{"formula": "InSbTe3", "sg": "R3m", "case": "temperature: 300", "xc": "HSE06+D3", "relative contribution of four-phonon processes to the scattering of heat-carrying modes at room temperature, from the Boltzmann transport equation with HSE06 [%]": 8.8, "phonon mean-free-path at a normalised accumulated thermal conductivity of 0.5 at room temperature (Peierls–Boltzmann equation, HSE06) [nm]": 9.7}
{"formula": "NaLaScNbO6", "sg": "C2/m", "xc": "r²SCAN", "hole effective mass along the b axis [m0]": 2.1, "m* of holes at 10° from the c-axis [m0]": 4.0, "valence-band hole effective mass at an angle of 10° to the reciprocal axis a* [m0]": 8.1}
{"formula": "Hg4MgS5", "sg": "R3m", "xc": "PET-MAD-S 1.6 (machine-learned potential)", "enthalpy of formation [eV per atom]": -0.51}
{"formula": "Co7Si", "sg": "Fm-3m", "case": "Sb_Si, substitution level 1/4", "xc": "optB88-vdW", "near-Fermi-level density of states (DOS, window half-width ≈ 0.4 eV) [states/eV per atom]": 1.401, "spin polarization near EF [%]": -37.64, "largest single-site spin moment (m_max) [Bohr magnetons]": 1.472}
{"formula": "CaInBi4", "sg": "Cmcm", "xc": "r²SCAN+rVV10", "electronic density of states N(EF) with SO coupling [per eV per atom]": 0.55}
{"formula": "MgCu2SiS4", "sg": "I-42m", "case": "(001) in-plane biaxial strain of +2.25%", "xc": "mBEEF", "atomic volume [Å^3/atom]": 19.0, "lab value": "unstrained MgCu2SiS4 (Pmn21): volume 18.83 Å³/atom (293 K, diffraction)"}
{"formula": "BaSrAuAs", "sg": "F-43m", "xc": "r²SCAN+rVV10", "largest phonon frequency in the Brillouin zone [cm⁻¹]": 156, "maximum ωLO(Γ) [cm⁻¹]": 156, "mean vibrational frequency [cm⁻¹]": 84, "Debye temperature from the first moment of the phonon density of states [K]": 162, "largest frequency gap in the phonon band structure [cm⁻¹]": 6, "zero-point energy [meV atom⁻¹]": 15.7}
{"formula": "hexagonal diamond Si", "sg": "P6_3/mmc", "case": "N_Si, at the defect's most favorable μ limit", "xc": "r²SCAN with HSE06 band edges", "ΔEf(q = +1) with the Fermi energy at the VBM [eV]": 3.46, "ΔEf(q = 0) with the Fermi energy at the VBM [eV]": 3.86, "ΔEf(q = -1) with the Fermi energy at the VBM [eV]": 4.32}
{"formula": "Hf4GeSi", "sg": "I422", "xc": "r²SCAN", "ħω_p [eV]": 3.65, "root-mean-square Fermi velocity [×10⁵ m/s]": 4.89, "ρλ [×10⁻¹⁶ Ω m²]": 20.0, "smallest intraband plasma frequency [eV]": 2.84, "largest intraband plasma frequency [eV]": 4.88, "resistivity × MFP along the best axis [×10⁻¹⁶ Ω m²]": 11.7}
{"formula": "As2Se3", "sg": "P-1", "case": "P on Se's site, site 2i at 0.23 0.38 0.24", "xc": "r²SCAN+rVV10 with HSE06 band edges", "(+/0) donor level above the valence band [eV]": 0.45, "(+/0) donor level below the conduction band [eV]": 1.46, "(0/-) acceptor level above the valence band [eV]": 0.85, "(0/-) acceptor level below the conduction band [eV]": 1.05}
{"formula": "BaMgBiF", "sg": "P4/nmm", "case": "O_Bi, at the defect's most favorable μ limit", "xc": "r²SCAN+rVV10 with HSE06 band edges", "ΔHf (EF = E_VBM + Eg/2) [eV]": 1.85}
{"formula": "(11-20)-oriented Hf3TiBi2P2 surface", "sg": "P3m1", "case": "t_film = 5.6 Å", "xc": "r²SCAN", "work function [eV]": 4.24}
{"formula": "(110)-oriented L10 MnPt surface", "xc": "r²SCAN", "E_surf [J/m2]": 2.09}
{"formula": "Sc3SnO", "sg": "P4/mbm", "xc": "r²SCAN", "tin electric field gradient (Vzz) [×10²¹ V/m²]": 9.35, "ηQ(Sn)": 0.68, "oxygen electric field gradient (Vzz) [×10²¹ V/m²]": 2.33, "ηQ(O)": 0.00, "unsigned quadrupole coupling constant (QCC) of O [MHz]": 1.44, "O NQR frequency ν_NQR (highest line) [MHz]": 0.433}
{"formula": "BiSeBr", "sg": "P6_3mc", "case": "two-dimensional crystal, 2 monolayers", "xc": "HSE06+D3", "cleavage energy Ecl [J/m2]": 0.19}
{"formula": "Li4AlIrO6", "sg": "C2", "xc": "r²SCAN", "g(EF) [per eV per atom]": 0.11}
{"formula": "C40 VSi2", "sg": "P6422", "case": "dilute Ru solute", "xc": "r²SCAN", "remark": "it replaces V; with a chemical potential of -1.39 eV for the replaced atom", "ΔH_sol (elemental solute reference) [eV]": -1.34}
{"formula": "Ba6Mg7H26", "sg": "Immm", "xc": "r²SCAN shifted to the HSE06 gap", "long-wavelength refractive index": 1.97, "electronic contribution to the dielectric constant": 3.89, "index of refraction at 589 nm": 2.04, "long-wavelength Δn": 0.014, "optical birefringence at 589 nm": 0.015, "Abbe number (νd)": 20}
{"formula": "C9H7NO4Zn", "sg": "C2/c", "xc": "r²SCAN+rVV10", "electron effective mass [m0]": 6.80}
{"formula": "CaRh6As4", "sg": "P-6m2", "xc": "r²SCAN", "% change in a per 1% change in cell volume": 0.31, "axial strain εc (%) at a volume strain of 1%": 0.38}
{"formula": "Ni5SnP", "sg": "P4/mmm", "xc": "r²SCAN", "average Ni Bader charge [e]": -0.03, "average Sn Bader charge [e]": 0.52, "average P Bader charge [e]": -0.37}
{"formula": "KAu2UI8", "sg": "P-1", "xc": "r²SCAN+rVV10", "nearest-neighbour bond length d(Au–I) [Å]": 2.61, "nearest-neighbour bond length d(U–I) [Å]": 2.93, "nearest-neighbour bond length d(K–I) [Å]": 3.39}
{"formula": "CoIr3", "sg": "P6_3/mmc", "case": "193Ir Mössbauer spectroscopy", "xc": "r²SCAN", "δ(Ir) relative to metallic Ir [mm/s]": 0.22}
{"formula": "Na2AcIO6", "sg": "P2_1/c", "xc": "r²SCAN", "theoretical smallest direct gap [eV]": 3.68, "theoretical Eg^SOC [eV]": 3.34}